Task: estimate the r²SCAN result for a hafnium–oxygen divacancy (V$_{\mathrm{Hf}}$–V$_{\mathrm{O}}$) in HfZrO$_4$ (space group Pc) (ordered arrangement of the alloy atoms).
Answer: (2−/3−) level relative to the valence band maximum 4.14 eV

Q: What does WC give for tetragonal NiAu$_4$ (space group I4/m) (remark: doubtful: the average over energy may be far from the value at the Fermi level itself, and can even change the other way)?
A: The density of states N(E) averaged over approximately E$_F$ ± 0.4 eV is 0.774 states/eV per atom.

Q: What does r2SCAN+rVV10 with HSE06 band edges give for N at the Te position in sulvanite-type Cu$_3$VTe$_4$ (at the chemical potential limit most favorable to the defect)?
A: The formation energy with the Fermi level at midgap is 2.02 eV.

Task: estimate the r2SCAN+rVV10 result for tetragonal BiOI (space group P4/nmm).
Answer: energy above the hull (EAH) 0.0 meV/atom, E$_{coh}$ 3.38 eV per atom, mass density 7.94 g/cm3 and formation energy with SOC -0.942 eV per atom
In the lab, it shows a density of 7.92 g/cm³ (tetragonal, 298 K).

Q: What does HSE06 give for triclinic CuMn$_2$CrO$_6$ (space group P1)?
A: The calculated lowest direct bandgap is 1.42 eV.

Q: What does r²SCAN give for tetragonal Sc$_4$MgNi$_5$ (space group P4/mmm) (remark: metallic, and in good metals electrons carry most of the heat)?
A: The ratio of bulk modulus to shear modulus is 2.25, the speed of sound (longitudinal) is 5.69 km/s, the shear wave velocity is 3.01 km/s, the average sound velocity is 3.36 km/s, the Debye temperature θ$_D$ is 404 K and the κ$_{ph}$,min is 1.1 W/(m K).

Task: estimate the PBEsol+U result for tetragonal HfZrRh$_2$As$_2$ (space group P$\bar{4}$m2).
Answer: C13 135.2 GPa, C33 231.4 GPa, C44 74.63 GPa, ν$_{VRH}$ 0.334, isotropic aggregate V$_P$ 5.133 km/s and aggregate shear-wave velocity V$_S$ 2.566 km/s

Q: What does r²SCAN give for tetragonal Ba$_{16}$YZr$_7$O$_{32}$ (space group P4/mmm) (remark: the magnetic order is undecided)?
A: The net spin moment is 0.02 μB per atom.

Task: estimate the r²SCAN result for YPtGa4 (space group P-1).
Answer: V/N 18.3 A^3/atom

Q: What does r2SCAN+rVV10 give for LiAgBr3 (space group Cc)?
A: The ⟨V$_{Bader}$⟩(Li) is 3.9 Å^3, the ⟨V$_{Bader}$⟩(Ag) is 17.3 Å^3 and the ⟨V$_{Bader}$⟩(Br) is 34.0 Å^3.

Q: What does r²SCAN give for orthorhombic In$_2$SnO$_5$ (space group Cmcm)?
A: The m*$_{DOS}$ (electrons) is 0.23 m₀, the conduction band effective density of states N$_c$ at 300 K is 2.8e+18 cm^-3, the E$_{CB2}$ − E$_{CB1}$ is 2.35 eV, the effective mass of holes is 1.8 m₀, the density of states effective mass of holes is 4.8 m₀ and the VB effective density of states at 300 K is 2.6e+20 cm^-3.

Q: What does r2SCAN+rVV10 give for triclinic PbAl(OH)$_2$F$_3$ (space group P$\bar{1}$)?
A: The density of states effective mass of holes is 5.7 m₀, the VB effective density of states at 300 K is 3.4e+20 cm^-3 and the E(VB) − E(VB−1) is 0.15 eV.

Task: estimate the r²SCAN result for cubic Ba$_2$LaAuO$_6$ (space group Fm$\bar{3}$m).
Answer: energy above the hull (EAH) 14 meV/atom, E$_{coh}$ 5.10 eV per atom, mass density 7.37 g/cm3 and formation energy with SOC -2.279 eV per atom

Q: What does r2SCAN+rVV10 give for monoclinic Ni$_2$GaAlS$_5$ (space group Cm)?
A: The mass density is 4.14 g/cm3, the energy above the lowest-energy combination of other phases is 11 meV/atom and the E$_{coh}$ is 4.35 eV per atom.

Q: What does r2SCAN+rVV10 shifted to the HSE06 gap give for trigonal KHgScCl$_6$ (space group P$\bar{3}$1c)?
A: The photon energy hν at the 1 per micron onset of direct absorption is 4.12 eV, the calculated E$_{onset}$ − E$_g$ is 0.01 eV, the photon energy hν at the 10 per micron onset of direct absorption is 4.86 eV, the α$_{dir}$(589 nm) is 0.00 per μm and the ideal solar cell efficiency for a 0.5 μm thick absorber with direct absorption only is 0.0 %.

Q: What does HSE06 give for monoclinic CaTa$_2$O$_6$ (space group C2/m) (remark: doubtful)?
A: The directionally averaged hole effective mass (harmonic mean) is 1.403 m₀.

Q: What does r²SCAN give for orthorhombic La$_3$YV$_4$O$_{16}$ (space group C222)?
A: The mean on-site force constant Φ$_{ii}$ of La is 203 N/m, the mean on-site force constant Φ$_{ii}$ of Y is 168 N/m, the mean on-site force constant Φ$_{ii}$ of V is 806 N/m and the mean on-site force constant Φ$_{ii}$ of O is 229 N/m.

Q: What does r²SCAN give for tetragonal BaRhIn$_6$ (space group P4/mmm)?
A: The C$_{11}$ is 96.5 GPa, the C$_{12}$ is 34.1 GPa, the C$_{13}$ is 41.3 GPa, the C$_{33}$ is 92.5 GPa, the C$_{44}$ is 25.2 GPa and the C$_{66}$ is 29.2 GPa.

Q: What does HSE06 give for pyrite-type ZnS$_2$?
A: The V/N is 17.7 A^3/atom.

Q: What does TM give for CoPSe (space group Pca21)?
A: The CBM effective mass is 1.77 m₀.

Q: What does r²SCAN give for LiAcMgPt2 (space group I-4m2)?
A: The abs. cross section per particle volume (small sphere in water, 400–700 nm) is 23 μm²/μm³ and the abs. cross section per particle volume (small sphere in water, 700–1350 nm) is 6.5 μm²/μm³.

Task: estimate the r2SCAN with spin–orbit coupling result for orthorhombic TcP$_3$ (space group Pnma) (remark: The undoped crystal's own electrons and holes change the coefficient by 10 μV/K or more up to 10¹⁹ per cm³ at 600 K and up to 10²⁰ at 900 K, and the second set's often at heavier doping and lower temperature too. Those values, of which some even have their sign reversed, hang on the gap, and on giving electrons and holes the same relaxation time. r2SCAN usually makes a gap too narrow. HSE06 gives these bands a gap of 0.90 eV).
Answer: S (undoped, τ ∝ 1/DOS, 300 K) 566 uV/K, S (undoped, τ ∝ 1/DOS, 600 K) 254 uV/K and S (undoped, τ ∝ 1/DOS, 900 K) 137 uV/K

Q: What does r²SCAN give for monoclinic Ca$_2$MgSi$_2$O$_7$(10$\bar{1}$) (space group P2$_1$/c) (terminated by a half-occupied layer of O, with Ca, a half-occupied layer of O and Mg beneath)?
A: The E$_{SS}$ − E$_V$ (filled surface states) is 0.22 eV, the onset of empty surface states below the bulk CB edge is 0.76 eV and the direction-averaged surface stress (tensile positive) is -0.2 N/m.

Q: What does r2SCAN+U give for orthorhombic Ac$_3$NpO$_7$ (space group Cmcm)?
A: The magnetic moment on the neptunium atom is 1.85 μ_B.

Q: What does revPBE+D3 give for rock-salt SrSe?
A: The static dielectric constant κ is 10.9.
In experiments on it, the static permittivity is 8.5.

Task: estimate the r²SCAN result for triclinic Cr$_2$Ni$_{13}$ (space group P$\bar{1}$).
Answer: Cr 3d PDOS at E$_F$ (states/eV/Cr atom) 1.16 and Ni 3d PDOS at E$_F$ (states/eV/Ni atom) 1.07

Q: What does r²SCAN give for rhombohedral CrPd$_{12}$Cu$_6$ (space group R$\bar{3}$)?
A: The net spin moment is 0.00 μB per atom.

Task: estimate the r²SCAN result for penroseite (NiSe$_2$).
Answer: V/N 18.3 A^3/atom
Experiment gives NiSe2 (Pa-3) a volume of 17.65 Å³/atom (diffraction).

Q: What does r2SCAN with HSE06 band edges give for Li at the Ca position in orthorhombic CaSnO$_3$?
A: The ZPL energy for electron capture by the 0 charge state is 2.99 eV, the relaxation energy E$_{rel}$ (electron capture, initial charge 0) is 1.11 eV, the average vibrational quantum for electron capture by a centre of charge 0 is 50 meV, the Huang–Rhys factor S (lower bound, electron capture, q = 0) is 22.2, the classical barrier for nonradiative electron capture in the 0 charge state is 0.80 eV and the photoluminescence peak energy for radiative recombination of a conduction-band electron with the defect in charge state 0 is 1.88 eV.

Task: estimate the HSE06+D3 result for C6H10Cl4N4Pt (space group P-1) (at 2 GPa).
Answer: lattice constant a 6.851 Å, lattice parameter b 6.812 Å, c-axis lattice parameter 7.065 Å, mass density 2.775 g/cm3, average nearest-neighbor distance ⟨d$_{NN}$⟩ 1.269 Å and d$_{min}$(Cl–first shell) 2.055 Å
As measured, C6H10Cl4N4Pt (P-1) has a = 7.022 Å (293 K, powder X-ray diffraction, on the paper's own axes).

Task: estimate the r²SCAN result for tetragonal MgInAlSnSb$_4$ (space group I$\bar{4}$).
Answer: mass density 4.80 g/cm3, energy above the lowest-energy combination of other phases 6 meV/atom and E$_{coh}$ 2.88 eV per atom

Task: estimate the r²SCAN result for tetragonal BaAgAlSn$_2$ (space group I$\bar{4}$m2).
Answer: Ba 5d PDOS at E$_F$ (states/eV/Ba atom) 0.18, Ag 4d PDOS at E$_F$ (states/eV/Ag atom) 0.043, Al 3p PDOS at E$_F$ (states/eV/Al atom) 0.11, Sn 5s PDOS at E$_F$ (states/eV/Sn atom) 0.030 and Sn 5p PDOS at E$_F$ (states/eV/Sn atom) 0.24